We ran r2SCAN on CaMnFeAs2 (I-4m2) and found that its bare plasma frequency ω$_{pl}$ is 0.47 eV, its rms Fermi velocity ⟨v_F²⟩^(1/2) is 1.31 ×10⁵ m/s, its electrical resistivity times electron MFP is 320 ×10⁻¹⁶ Ω m², its minimum plasma frequency is 0.35 eV, its highest plasma frequency ω$_{p}$ in any direction is 0.52 eV and its resistivity × MFP along the best axis is 275 ×10⁻¹⁶ Ω m².

We ran r2SCAN on tetragonal ScZr$_{3}$In$_{4}$ (P4/mmm) and found that its bare plasma frequency ω$_{pl}$ is 4.46 eV, its rms Fermi velocity ⟨v_F²⟩^(1/2) is 5.50 ×10⁵ m/s, its electrical resistivity times electron MFP is 14.2 ×10⁻¹⁶ Ω m², its minimum plasma frequency is 3.19 eV, its highest plasma frequency ω$_{p}$ in any direction is 4.98 eV and its resistivity × MFP along the best axis is 11.5 ×10⁻¹⁶ Ω m².

When orthorhombic ScMgSn$_{3}$ (Pbcm) is calculated with r2SCAN, the bare plasma frequency ω$_{pl}$ is 4.31 eV, the rms Fermi velocity ⟨v_F²⟩^(1/2) is 5.99 ×10⁵ m/s, the electrical resistivity times electron MFP is 17.5 ×10⁻¹⁶ Ω m², the minimum plasma frequency is 3.44 eV, the highest plasma frequency ω$_{p}$ in any direction is 4.83 eV and the resistivity × MFP along the best axis is 14.9 ×10⁻¹⁶ Ω m².

When cubic CaCu$_{3}$Ni$_{4}$O$_{12}$ (Im-3) is calculated with r²SCAN+U, the bare plasma frequency ω$_{pl}$ is 2.64 eV, the rms Fermi velocity ⟨v_F²⟩^(1/2) is 3.67 ×10⁵ m/s, the electrical resistivity times electron MFP is 27.0 ×10⁻¹⁶ Ω m² and the current spin polarization is 100 %.

We ran r2SCAN on CaCo2As2 (P4/nmm) and found that its bare plasma frequency ω$_{pl}$ is 2.94 eV, its rms Fermi velocity ⟨v_F²⟩^(1/2) is 3.42 ×10⁵ m/s, its electrical resistivity times electron MFP is 22.4 ×10⁻¹⁶ Ω m², its minimum plasma frequency is 1.88 eV, its highest plasma frequency ω$_{p}$ in any direction is 3.35 eV and its resistivity × MFP along the best axis is 18.0 ×10⁻¹⁶ Ω m². When CaCo2As2 (I4/mmm) is measured, the plasma energy is 3.22 eV (single crystal, in the basal plane, 300 K, ab-plane reflectance).

When tetragonal YScRuSi$_{2}$ (I-4m2) is calculated with r2SCAN, the bare plasma frequency ω$_{pl}$ is 3.73 eV, the rms Fermi velocity ⟨v_F²⟩^(1/2) is 4.94 ×10⁵ m/s, the electrical resistivity times electron MFP is 18.1 ×10⁻¹⁶ Ω m², the minimum plasma frequency is 3.20 eV, the highest plasma frequency ω$_{p}$ in any direction is 3.97 eV and the resistivity × MFP along the best axis is 16.6 ×10⁻¹⁶ Ω m².

We ran r2SCAN on tetragonal Ba$_{3}$PtO$_{5}$ (P4/mbm) and found that its bare plasma frequency ω$_{pl}$ is 0.92 eV, its rms Fermi velocity ⟨v_F²⟩^(1/2) is 0.87 ×10⁵ m/s, its electrical resistivity times electron MFP is 52.9 ×10⁻¹⁶ Ω m², its minimum plasma frequency is 0.85 eV, its highest plasma frequency ω$_{p}$ in any direction is 0.95 eV and its resistivity × MFP along the best axis is 49.8 ×10⁻¹⁶ Ω m².

When YMg2Pt2 (I4/mmm) is calculated with r2SCAN, the bare plasma frequency ω$_{pl}$ is 5.35 eV, the rms Fermi velocity ⟨v_F²⟩^(1/2) is 6.89 ×10⁵ m/s, the electrical resistivity times electron MFP is 12.7 ×10⁻¹⁶ Ω m², the minimum plasma frequency is 5.01 eV, the highest plasma frequency ω$_{p}$ in any direction is 5.97 eV and the resistivity × MFP along the best axis is 11.5 ×10⁻¹⁶ Ω m².